* Sc2HfSi (P-4): r2SCAN E_form -0.5 eV atom⁻¹
* K2B4O7 (#2): HSE06 computed E_gap 6.6 eV
* Sr2Au4GaSn3 (#115): r2SCAN main component Vzz of the EFG tensor at Sr 1.60 ×10²¹ V/m², EFG asymmetry parameter η at the Sr site 0.34, magnitude of e²qQ/h at the Sr site 11.8 MHz, max. NQR freq. (Sr) 1.95 MHz, main component Vzz of the EFG tensor at Ga -3.53 ×10²¹ V/m², EFG asymmetry parameter η at the Ga site 0.00
* orthorhombic Cu3Al(001)/cubic KH(100): r²SCAN+rVV10 (remark: this method failed a lab check: work of separation) W_sep 0.87 J/m²
* Ag4SeS (#99): r2SCAN E_form -0.1 eV atom⁻¹
* LaB3O6 (C2/c): r²SCANh computed E_gap 6.9 eV
* TlCu(SO4)(OH) (#11): r²SCAN+rVV10 ΔE to next VB (same spin) 0.07 eV
* Zr8Co3Cu (#21), +1% biaxial strain in the (010) plane: MACE-MPA-0 (machine-learned potential) strain energy 1.418 meV/atom, mean in-plane normal stress in the tension-positive convention 1.217 GPa
* Rb3AlBi2 (#72): r²SCAN+rVV10 mean atomic volume 43 Å3/atom
* CdThBr6 (C2/m): rVV10 lowest Γ-point phonon frequency excluding acoustic modes (imaginary reported as negative) 35.84 1/cm
* Na2OsO4 (P-62m), electrons: r²SCAN+SOC (remark: The undoped crystal's own electrons and holes change the coefficient by 10 μV/K or more up to 10¹⁸ per cm³ at 300 K, up to 10²⁰ at 600 K and up to 10²¹ at 900 K, and the second set's often at heavier doping and lower temperature too. Those values, of which some even have their sign reversed, hang on the gap, and on giving electrons and holes the same relaxation time. r2SCAN usually makes a gap too narrow. HSE06 gives these bands a gap of 1.79 eV; The electrons are so heavy that they may hop rather than move in bands, which the calculation assumes) thermoelectric power (TEP) at 300 K with doping of 1e+18 per cubic centimetre -762 μV K⁻¹, thermoelectric power (TEP) at 300 K with doping of 1e+19 per cubic centimetre -585 μV K⁻¹, thermoelectric power (TEP) at 300 K with doping of 1e+20 per cubic centimetre -386 μV K⁻¹, thermoelectric power (TEP) at 300 K with doping of 1e+21 per cubic centimetre -191 μV K⁻¹
* AgSO3F (#4): r2SCAN (remark: signs depend on the cell's orientation) e34 coefficient -0.13 C/m², e36 coefficient 0.01 C/m²
* Ti2InC MAX phase: revPBE bulk modulus B 121 GPa [expt.: bulk modulus = 148 GPa (211 MAX phase, hexagonal, powder, 300 K, high-pressure synchrotron XRD in DAC)]
* CdBeS2 (#33), S vacancy, site 4a at 0.11 0.15 0.59: DD-RSH-CAM (2+/0) CTL above the VBM 2.02 eV, (2+/0) CTL below the CBM 2.13 eV, (0/2-) CTL above the VBM 4.02 eV, (0/2-) CTL below the CBM 0.13 eV
* Cs2AcNp3O12 (#12), 237Np Mössbauer spectrum: r2SCAN ⟨δ⟩ relative to NpAl2 -65 mm/s
* K3Er3ZrS8 (R-3m): r²SCAN+rVV10 main component Vzz of the EFG tensor at K -2.12 ×10²¹ V/m², EFG asymmetry parameter η at the K site 0.32, magnitude of e²qQ/h at the K site 3.09 MHz, max. NQR freq. (K) 1.57 MHz, main component Vzz of the EFG tensor at Zr 1.13 ×10²¹ V/m², EFG asymmetry parameter η at the Zr site 0.00
* YSc3C2S2 (P3m1): r2SCAN r2SCAN band gap without spin-orbit coupling 0.10 eV
* W2Ru (#123), on the lattice of Ta2Ru: LDA electronic DOS in a window of about ±0.2 eV centered on the Fermi energy 1.422 states/eV per atom
* CdHgSSe (#25): r2SCAN mean atomic volume 28 Å3/atom
* rutile SnO2 (P42/mnm), In on Sn's site next to Sb on Sn's site: HSE06 (1+/0) CTL above the VBM 0.26 eV, (1+/0) CTL below the CBM 2.58 eV
* FeCo2Pt (#123): r2SCAN cell length a 3.659 Å, c lattice constant 3.714 Å, ρ 12.32 g/cc, mean NN distance 2.587 Å
* LiYRhAs (#216): LDA mean atomic volume 16 Å3/atom
* La4In3Sn (Pmm2): r2SCAN d ln μ/d ln V of the magnetic moment μ -0.22, bulk modulus under hydrostatic loading 51.1 GPa
* YSc5Ag4 (#123): r2SCAN ħω_p 3.45 eV, Fermi velocity vF (rms) 3.51 ×10⁵ m/s, ρ·λ 15.8 ×10⁻¹⁶ Ω m², ωp,min 1.47 eV, largest principal value of ωp 4.09 eV, best-axis ρλ 11.5 ×10⁻¹⁶ Ω m²